Calculated properties

* Ag3Au2 [#166], using the Pt2Ag3 cell parameters: DFT (PBEsol) density of states within about 0.2 eV of the Fermi level 0.255 states/eV per atom
* Gd2CuS2O14Te2 [#2]: r2SCAN and HSE06 highest polar longitudinal frequency 1249 cm-1
* Ga2PdNiSr [#119]: r2SCAN meta-GGA field gradient Vzz (Sr) -4.20 ×10²¹ V/m², field gradient's asymmetry (Sr) 0.00, quadrupole coupling size (Sr) 30.9 MHz, highest NQR line (Sr) 5.16 MHz, field gradient Vzz (Ni) -1.30 ×10²¹ V/m², field gradient's asymmetry (Ni) 0.00
* MoVN2 [#194]: r2SCAN meta-GGA field gradient Vzz (V) -1.49 ×10²¹ V/m², field gradient's asymmetry (V) 0.40, quadrupole coupling size (V) 1.87 MHz, highest NQR line (V) 0.394 MHz, field gradient Vzz (Mo) -0.32 ×10²¹ V/m², field gradient's asymmetry (Mo) 0.89
* Tl3YS3 [P21/m]: r2SCAN+rVV10 volume 28.4 Å³ per atom
* La3Pd2Sn4 [C2/m], Lu substituting for La (8-fold site), 1 in 12: HSE06 hybrid DFT substitution energy 0.90 eV
* W2ScCuO8 [#2]: r2SCAN + SOC (remark: The undoped crystal's own electrons and holes change the coefficient by 10 μV/K or more up to 10¹⁹ per cm³ at 900 K, and the second set's often at heavier doping and lower temperature too. Those values, of which some even have their sign reversed, hang on the gap, and on giving electrons and holes the same relaxation time. r2SCAN usually makes a gap too narrow. HSE06 gives these bands a gap of 2.08 eV) undoped Seebeck coefficient with scattering by density of states (600 K) -236 μV/K, undoped Seebeck coefficient with scattering by density of states (900 K) -230 μV/K
* Ga2Co3Nb [#123]: r2SCAN + SOC magnetic anisotropy constant 0.31 MJ/m³, magnetic anisotropy energy 0.049 meV per magnetic atom
* PdSe(001) [P42/mbc]/LaCuO2(01-12) [R-3m]: r2SCAN+rVV10 work of separation 0.80 J/m², shortest distance across 2.04 Å, interface dipole 1.46 eV
* MnRbSbTe3 [#11]: r2SCAN+rVV10 distance to the next valence band of its spin 0.00 eV
* NiTlTeO6 [#102]: r2SCAN+U distance to the next valence band of its spin 0.04 eV
* CuPtSc [#107]: WC density of states within about 0.2 eV of the Fermi level 0.530 states/eV per atom, mean Fermi velocity 4.289 10⁵ m/s
* Ga2Zn10Ca [#69]: r2SCAN meta-GGA volume 15.8 Å³ per atom
* vacancy-ordered double perovskite SnRb2Cl6: DFT (PBEsol) lowest optical phonon at the zone centre (negative if imaginary) 17.93 cm⁻¹, mean electronic relative permittivity 2.962, long-wavelength refractive index (mean over directions) 1.721, birefringence (extraordinary less ordinary index) 0.000; vs measured: refractive index 1.665 (powder, at 589 nm, grain immersion in white light)
* Rh2Se3O9 [#176]: r2SCAN meta-GGA electron density of states mass 5.3 m_e, effective density of conduction states at 300 K 3e+20 per cm³, distance to the next conduction band 0.04 eV, hole mass 4.1 m_e, hole density of states mass 14 m_e, effective density of valence states at 300 K 1.3e+21 per cm³
* BaSnO3(110) [Pm-3m] with a LaScO3(001) [Pnma] overlayer: r2SCAN+rVV10 with dielectric-dependent hybrid r2SCAN band edges (remark: this method missed its lab check) valence offset (film less substrate) 0.57 eV
* GaAs(100) [F-43m]/CuAlO2(10-10) [P63/mmc]: r2SCAN+rVV10 work of separation 0.60 J/m², shortest distance across 2.03 Å, interface dipole 0.63 eV
* SbPO4 [P21/m]: r2SCAN+rVV10 formation energy -2.07 eV per atom
* SnZnAsP [#160], electrons in the conduction band: HSE06 + SOC highest power factor over relaxation time (with a coefficient of at least 100 microvolt per K, 300 K) 1.1 ×10¹⁰ W/(m K² s)
* Ir3Mn [#221]: r2SCAN+rVV10 magnetic moment 0.59 μB per atom
* chalcopyrite ZnSiP2, +0.8% strain applied along the [100] axis: r2SCAN meta-GGA mean lattice thermal conductivity at 300 K 25.59 W/(m K), lattice thermal conductivity across the c axis at 300 K 24.73 W/(m K), lattice thermal conductivity along the c axis at 300 K 27.31 W/(m K), mean lattice thermal conductivity at 300 K with a single isotope of each element 26.55 W/(m K)
* ZrSr6O8 [#225]: r2SCAN meta-GGA density 4.74 g/cm³, energy above competing phases 19 meV/atom, cohesive energy 5.76 eV/atom
* ZnSe [R3m]: r2SCAN meta-GGA bulk modulus 65 GPa; vs measured: ZnSe (zincblende, F-43m): bulk modulus 62 GPa (ultrasonic)
* Zn6S2Te3Se [#8]: r2SCAN meta-GGA bulk modulus 59 GPa